Calculations on α-KHF$_2$ (I4/mcm, no. 140) (at 4 GPa) with DFT-PBEsol (remark: doubtful; without LO-TO splitting) yield a highest zone-center phonon of 1873 cm-1. Measurements on KHF2 (I4/mcm) at ambient pressure find a highest zone-centre phonon of 1450 cm⁻¹ (infrared absorption between 90 and 293 K). With Stillinger-Weber (force field), we obtain for CdZnS$_2$ (P$\bar{4}$m2, no. 115) (+2.4% biaxial strain in (001), no Poisson relaxation) (remark: without LO-TO splitting) a highest zone-center phonon of 424 cm-1. Calculations on SbB$_3$N$_4$ (P$\bar{4}$3m, no. 215) with PET-OMAD-S (machine-learned potential) (remark: without LO-TO splitting) yield a highest zone-center phonon of 859 cm-1. Calculations on NbMo (Pm-3m) with optB88-vdW (remark: without LO-TO splitting) yield a highest zone-center phonon of 247 cm-1. With DFT-PBEsol, we obtain for CaTl3 (Pm-3m) (remark: without LO-TO splitting) a highest zone-center phonon of 144 cm-1. With DFT-PBEsol, we obtain for B2 AuZn (Pm-3m) (remark: without LO-TO splitting) a highest zone-center phonon of 144 cm-1. Calculations on half-Heusler YNiSb with DFT-PBEsol (remark: without LO-TO splitting) yield a highest zone-center phonon of 202 cm-1. With DFT-PBEsol, we obtain for GaBP$_2$ (P$\bar{4}$m2, no. 115) (remark: without LO-TO splitting) a highest zone-center phonon of 676 cm-1. Calculations on hcp Re (P63/mmc) (+1.2% biaxial strain in the (0001) plane) with DFT-r2SCAN (remark: without LO-TO splitting) yield a highest zone-center phonon of 107 cm-1. With PET-MAD-S 1.6 (machine-learned potential), we obtain for rock-salt HfC (Fm$\bar{3}$m, no. 225) (+4.5% shear deformation between [001] and [110]) (remark: without LO-TO splitting) a highest zone-center phonon of 422 cm-1. Calculations on rock-salt PbSe with DFT-PBEsol (remark: without LO-TO splitting) yield a highest zone-center phonon of 51 cm-1. Experimentally, it has a zone-centre TO phonon of 44 cm⁻¹ (300 K). Calculations on SrCP$_2$ (R$\bar{3}$m, no. 166) with DFT-PBEsol (remark: without LO-TO splitting) yield a highest zone-center phonon of 1278 cm-1. With DFT-PBEsol, we obtain for half-Heusler ScPdSb (at 1.5 GPa) (remark: without LO-TO splitting) a highest zone-center phonon of 224 cm-1. With DFT-PBEsol, we obtain for Ir2Sb (Fm-3m) (remark: without LO-TO splitting) a highest zone-center phonon of 228 cm-1. Calculations on MgCdSe$_2$ (R$\bar{3}$m, no. 166) with DFT-PBEsol (remark: without LO-TO splitting) yield a highest zone-center phonon of 248 cm-1. Calculations on rock-salt SrS (Fm-3m) (at 1 GPa) with DFT-PBEsol (remark: without LO-TO splitting) yield a highest zone-center phonon of 193 cm-1. Experiment gives SrS (Fm-3m) at ambient pressure a zone-centre TO phonon of 185 cm⁻¹. With PET-OMat-S (machine-learned potential), we obtain for Mo$_2$RhCu (P4mm, no. 99) (remark: without LO-TO splitting) a highest zone-center phonon of 224 cm-1. With DFT-r2SCAN, we obtain for Cs$_3$CoF$_6$ (Fm$\bar{3}$m, no. 225) (remark: without LO-TO splitting) a highest zone-center phonon of 547 cm-1. With r2SCAN+rVV10, we obtain for SnO2 (Pnma) (remark: without LO-TO splitting) a highest zone-center phonon of 771 cm-1. As measured, SnO2 (rutile, P42/mnm) has a highest zone-centre phonon of 779.5 cm⁻¹ (powder, 80 K, Raman spectroscopy). With PET-OMAD-S (machine-learned potential), we obtain for argutite (GeO$_2$) (at 12 GPa) (remark: without LO-TO splitting) a highest zone-center phonon of 869 cm-1. Experiment gives GeO2 (rutile-type, P42/mnm) at ambient pressure a highest zone-centre phonon of 873 cm⁻¹ (300 K, micro-Raman spectroscopy). With PET-OMAD-S (machine-learned potential), we obtain for alpha-NiS (P63/mmc) (remark: without LO-TO splitting) a highest zone-center phonon of 285 cm-1. When NiS (R3m) is measured, the highest zone-centre phonon is 370 cm⁻¹ (Raman). Calculations on Na$_3$F$_5$ (P$\bar{3}$m1, no. 164) with DFT-r2SCAN (remark: without LO-TO splitting) yield a highest zone-center phonon of 623 cm-1. Calculations on CdCl2 (R-3m) (+2.4% uniaxial strain along [11-20], other dimensions held) with PBE+D3(BJ) (remark: without LO-TO splitting) yield a highest zone-center phonon of 219 cm-1. With DFT-r2SCAN, we obtain for K2(N3)I (P4/mbm) (remark: without LO-TO splitting) a highest zone-center phonon of 2116 cm-1. With PET-OMAD-S (machine-learned potential), we obtain for Cd$_2$STe (R3m, no. 160) (remark: without LO-TO splitting) a highest zone-center phonon of 255 cm-1. With PET-OMAD-S (machine-learned potential), we obtain for rock-salt NbC (Fm$\bar{3}$m, no. 225) (at 4 GPa) (remark: without LO-TO splitting) a highest zone-center phonon of 535 cm-1. In experiments on NbC (Fm-3m) at ambient pressure, the zone-centre TO phonon is 17 THz (zone-centre optical mode, TO and LO not distinguished). With MACE-MPA-0 (machine-learned potential), we obtain for LiZnGe (P6$_3$mc, no. 186) (remark: without LO-TO splitting) a highest zone-center phonon of 275 cm-1. With SevenNet-0 (machine-learned potential), we obtain for NbRuAl2 (I-4m2) (remark: without LO-TO splitting) a highest zone-center phonon of 294 cm-1. Calculations on Ti2Sn (P63/mmc) with DFT-PBEsol (remark: without LO-TO splitting) yield a highest zone-center phonon of 287 cm-1. Calculations on B$_3$N$_2$As (I$\bar{4}$m2, no. 119) with DFT-PBEsol (remark: without LO-TO splitting) yield a highest zone-center phonon of 991 cm-1. Calculations on TiPt$_2$Al (P4mm, no. 99) with DFT-r2SCAN (remark: without LO-TO splitting) yield a highest zone-center phonon of 311 cm-1. Calculations on In2BPAs2 (I-4m2) with DFT-PBEsol (remark: without LO-TO splitting) yield a highest zone-center phonon of 536 cm-1.